DFT results

We ran HSE06 on NaCl-type RbBr and found that its volume is 42.4 Å³ per atom. In experiments on RbBr (Fm-3m), the volume is 40.65 Å³/atom (diffraction).
We ran vdW-DF-C09 on NiSnF6 (space group R-3) (-1% uniaxial strain along [0001]) (remark: doubtful: it relaxed to a cell whose proportions differ from the given one's by over 8%) and found that its volume is 11.9 Å³ per atom. Experimentally, unstrained NiSnF6 (R-3) has a volume of 13.18 Å³/atom (diffraction).